r2SCAN+U run on RaCuFeF7 (C2) finished: volume = 14 Å³/atom
DFT (r2SCAN) run on ordered Ge₀.₁₂₅Si₀.₈₇₅ (R3m, No. 160) finished: volume = 20 Å³/atom
DFT (PBEsol) run on ErTi₂Ga₄ (I4/mmm, No. 139), (001)-plane biaxial strain: +0.5% finished: volume = 17 Å³/atom; vs measured: unstrained ErTi2Ga4 (I4/mmm): volume 17.57 Å³/atom (diffraction)
DFT (PBEsol) run on VCoSi₂ (P4/nmm, No. 129) finished: volume = 12 Å³/atom
MACE-MPA-0 (machine-learned potential) run on In₂Al₄As₅Bi (P3m1, No. 156), (0001)-plane biaxial strain: -0.75% finished: volume = 27 Å³/atom
PET-OMAD-S+D3(BJ) (machine-learned potential) run on GaBP2 (P3m1) finished: volume = 15 Å³/atom
DFT (r2SCAN) run on Pd₂Si (palladium silicide) (P6₃/mmc, No. 194), at 5 GPa finished: volume = 14 Å³/atom; vs measured: Pd2Si (P-62m) at ambient pressure: volume 13.94 Å³/atom (diffraction)
DFT (r2SCAN) run on Cs₂Ca₂H₂Cl₃F (Fmmm, No. 69) finished: volume = 25 Å³/atom
DFT (r2SCAN) run on Nb₄Fe₅Zn (P4/mmm, No. 123) finished: volume = 14 Å³/atom
r2SCAN+rVV10 run on Cs₃Er₂PuS₆ (C2/m, No. 12) finished: volume = 29 Å³/atom
DFT (r2SCAN) run on Li2Ti6O13 (C2/m) finished: volume = 12 Å³/atom; vs measured: volume 12.32 Å³/atom (diffraction)
r2SCAN+U run on Ag2PuF6 (Immm) finished: volume = 15 Å³/atom
DFT (r2SCAN) run on Pd₅Ag₄ (I4/mmm, No. 139) finished: volume = 16 Å³/atom
DFT (r2SCAN) run on WNi₉Zn₂ (P4/mmm, No. 123) finished: volume = 11 Å³/atom
MACE-MPA-0 (machine-learned potential) run on wurtzite InAs (P63mc) finished: volume = 30 Å³/atom; vs measured: InAs (F-43m): volume 27.79 Å³/atom (diffraction)
r2SCAN+rVV10 run on TlEu₂Br₆ (P-31m, No. 162) finished: volume = 37 Å³/atom
DFT (PBEsol) run on Ta₆WMo₅ (Immm, No. 71) finished: volume = 16 Å³/atom
DFT (r2SCAN) run on Ba₃CaNp₂O₉ (C2/m, No. 12) finished: volume = 17 Å³/atom
DFT (PBEsol) run on Ba2O8IBr3 (C2) finished: volume = 19 Å³/atom
rVV10 run on HfZrSe3Te (P3m1) finished: volume = 27 Å³/atom
LAK run on ScZrN₂ (P4/mmm, No. 123) finished: volume = 12 Å³/atom
DFT (r2SCAN) run on CaLaNiZn (Amm2, No. 38) finished: volume = 24 Å³/atom
DFT (r2SCAN) run on ScNi6Ge6 (Immm) finished: volume = 13 Å³/atom; vs measured: ScNi6Ge6 (P6/mmm): volume 13.41 Å³/atom (diffraction)
DFT (r2SCAN) run on Zr₂MnCu (P4/mmm, No. 123) finished: volume = 18 Å³/atom
DFT (r2SCAN) run on BaPt₂S₄ (P2₁/m, No. 11) finished: volume = 23 Å³/atom
DFT (r2SCAN) run on CaYCo₄ (F-43m, No. 216) finished: volume = 15 Å³/atom
r2SCAN+D3(BJ) run on Ne (neon) (P6₃/mmc, No. 194) (remark: doubtful) finished: volume = 16 Å³/atom
DFT (r2SCAN) run on BeSiP₂ (I-42d, No. 122) finished: volume = 17 Å³/atom
DFT (r2SCAN) run on K3GdSb2O6 (P-3m1) finished: volume = 19 Å³/atom
AM05 run on SnGeSi4 (Cm) finished: volume = 23 Å³/atom
DFT (PBEsol) run on YTiNO2 (I212121) finished: volume = 11 Å³/atom
r2SCAN+rVV10 run on Tl2(SH)Cl (P21/m) finished: volume = 25 Å³/atom